Simulation summary

We ran DFT-r2SCAN on ZrFe6Al6 in Immm and found that its average Bader volume of Zr is 14.8 Å³, its average Bader volume of Fe is 17.0 Å³ and its average Bader volume of Al is 10.2 Å³.

When NiPtBi2 in P-3m1 is calculated with DFT-r2SCAN, the atomic volume is 21 Å3/atom.

We ran r²SCAN+rVV10 on orthorhombic CrB (111) on top of orthorhombic Sc2Se3 (001) and found that its minimum interfacial distance is 2.50 Å and its interfacial dipole shift is 0.56 eV.

When Ba2ZrTiN4 in P4mm is calculated with r²SCAN + spin-orbit coupling (remark: The undoped crystal's own electrons and holes change the coefficient by 10 μV/K or more up to 10¹⁸ per cm³ at 900 K, and the second set's often at heavier doping and lower temperature too. Those values hang on the gap, and on giving electrons and holes the same relaxation time. r2SCAN usually makes a gap too narrow. HSE06 gives these bands a gap of 1.86 eV), the intrinsic Seebeck coefficient along the a axis at 600 K is -409 μV/K and the intrinsic Seebeck coefficient along the a axis at 900 K is -262 μV/K.

We ran r²SCAN+rVV10 on aluminium thiophosphate (AlPS4) in P-42c and found that its atomic volume is 24 Å3/atom. In experiments on AlPS4 (P222), the volume is 23.99 Å³/atom (diffraction).

We ran r²SCAN shifted to the HSE06 gap + spin-orbit coupling on Bi2InS4I in C2/m and found that its calculated blueshift of the absorption onset from the bandgap is 0.05 eV, its energy at which direct absorption first reaches 10 per micrometre is 2.40 eV, its α_dir(589 nm) is 6.6 per μm and its limiting efficiency of a 0.5-micrometre-thick solar cell based on the direct absorption spectrum is 27.4 %.

We ran r²SCAN+rVV10 on amorphous Hf88Si12 oxynitride with 50% N (remark: a learned potential made the glass; this method failed its lab check; its conductivities tend to be low) and found that its Allen–Feldman (AF) thermal conductivity at T = 300 K is 0.781 W m-1 K-1 and its thermal diffusivity a (T = 300 K) is 0.319 mm²/s.

We ran DFT-r2SCAN on Ce2PuHf3N6 in C2/m and found that its ħω_p is 1.67 eV, its RMS Fermi velocity is 1.56 ×10⁵ m/s, its λ × ρ_0 is 30.9 ×10⁻¹⁶ Ω m², its plasma frequency along the direction where it is lowest is 1.30 eV, its largest principal plasma frequency is 1.91 eV and its resistivity × MFP along the best axis is 23.5 ×10⁻¹⁶ Ω m².

When Ti4CO2N in P4/mmm (superlattice with a 2 + 2 repeat) is calculated with DFT-r2SCAN, the atomic volume is 10 Å3/atom.

We ran DFT-r2SCAN on AgCuSn2S4 in Fmm2 and found that its Fermi-level DOS projected onto Ag 4d orbitals (per eV per Ag atom) is 0.012, its Fermi-level DOS projected onto Cu 3d orbitals (per eV per Cu atom) is 0.091, its Fermi-level DOS projected onto Sn 5s orbitals (per eV per Sn atom) is 0.12, its Fermi-level DOS projected onto Sn 5p orbitals (per eV per Sn atom) is 0.094 and its Fermi-level DOS projected onto S 3p orbitals (per eV per S atom) is 0.12.

We ran PET-OMat-S (machine-learned potential) on AuInSTe in R3m and found that its lowest ω_opt(Γ) (< 0 if imaginary) is 22.56 cm^-1.

We ran HSEsol on caesium nitrate (CsNO3) in R3m and found that its magnetic moment per atom is 0.0 μB/atom.